DFT results

When CrRhGa2 (space group Fm-3m) is calculated with r²SCAN, the V/N is 14 Å3/atom.
When Ca3Pd2Ge3 (space group Cmcm) is calculated with r²SCAN, the V/N is 21 Å3/atom.
In the lab, Ti2O3 (R-3c) shows a volume of 10.53 Å³/atom (diffraction). When Th2S3-type Ti2O3 is calculated with r2SCAN+U, the V/N is 9 Å3/atom.
When TiNb5In2 (space group I4/mmm) is calculated with PET-OMAD-S (machine-learned potential), the V/N is 18 Å3/atom.
We ran r²SCAN on YScZn (space group Pnma) and found that its V/N is 23 Å3/atom.
When Ca6P2NS (space group P21/c) is calculated with r²SCAN, the V/N is 24 Å3/atom.
When Ca2CuSe3 (space group C2/m) is calculated with r²SCAN, the V/N is 24 Å3/atom.
We ran r2SCAN+U on CeCm3(PO4)4 (space group Cm) and found that its V/N is 13 Å3/atom.
In the lab, C6H6S6 (P21/c) at ambient pressure shows a volume of 13.81 Å³/atom (293 K, diffraction). When C6H6S6 (space group P21/c) (at 1.5 GPa) is calculated with r2SCAN+D3(BJ), the V/N is 12 Å3/atom.
We ran PET-OMat-S (machine-learned potential) on Pd3Ge (space group P63/mmc) and found that its V/N is 15 Å3/atom.
We ran PBEsol on In3GaAl2P4As2 (space group Cm) and found that its V/N is 24 Å3/atom.
When CaCu (space group Pm-3m) is calculated with PET-OMAD-S (machine-learned potential), the V/N is 21 Å3/atom.
When Ni5B2 (space group Cmmm) is calculated with rVV10, the V/N is 9 Å3/atom.
When C13H13AgN2O2S (space group P-1) is calculated with r2SCAN+rVV10, the V/N is 10 Å3/atom.
When Ba2Bi2O2S3 (space group C2/m) is calculated with r²SCAN, the V/N is 25 Å3/atom.
When FeTi4(PO4)6 (space group P-1) is calculated with r2SCAN+U, the V/N is 13 Å3/atom.
When SbTe2 (space group P-3m1) is calculated with r2SCAN+rVV10, the V/N is 32 Å3/atom.
When AlIn3Sb2Bi2 (space group Fmm2) is calculated with r²SCAN, the V/N is 35 Å3/atom.
When Zr4BTe4 (space group C2/m) is calculated with r²SCAN, the V/N is 25 Å3/atom.
In experiments on BaSi2O5 (Pnma), the volume is 15.05 Å³/atom (diffraction). We ran r²SCAN on BaSi2O5 (space group P21/c) and found that its V/N is 12 Å3/atom.
When Nb6Ti7 (space group R-3m) is calculated with PBEsol, the V/N is 17 Å3/atom.
When V2GaC (space group P63/mmc) is calculated with PBEsol, the V/N is 12 Å3/atom.
We ran r2SCAN+rVV10 on Sc5HfN5 (space group C2/m) and found that its V/N is 12 Å3/atom.
When CsSrNp2O7 (space group P4/mmm) is calculated with r²SCAN, the V/N is 18 Å3/atom.
When Na9Li3BiNb3O16 (space group R3m) is calculated with r²SCAN, the V/N is 12 Å3/atom.
We ran HSE06 on Rh5Sn (space group Cmmm) and found that its V/N is 14 Å3/atom.
We ran MACE-MPA-0 (machine-learned potential) on Mg2SiGeO6 (space group Amm2) (2 + 2 superlattice) and found that its V/N is 9 Å3/atom.
We ran r²SCAN on Ca2PuRu2 (space group C2/c) and found that its V/N is 23 Å3/atom.
When CsPbI3 (Pnma) is measured, the volume is 47.46 Å³/atom (295 K, diffraction). When CsPbI3 (space group Cmcm) is calculated with PET-OMat-S (machine-learned potential), the V/N is 49 Å3/atom.
When AuGaSiO5 (space group P21/m) is calculated with r²SCAN, the V/N is 12 Å3/atom.
We ran HSE06 on Hf2Ag (space group I4/mmm) and found that its V/N is 21 Å3/atom.
We ran r²SCAN on Ba3PdZn3 (space group C2/m) and found that its V/N is 31 Å3/atom.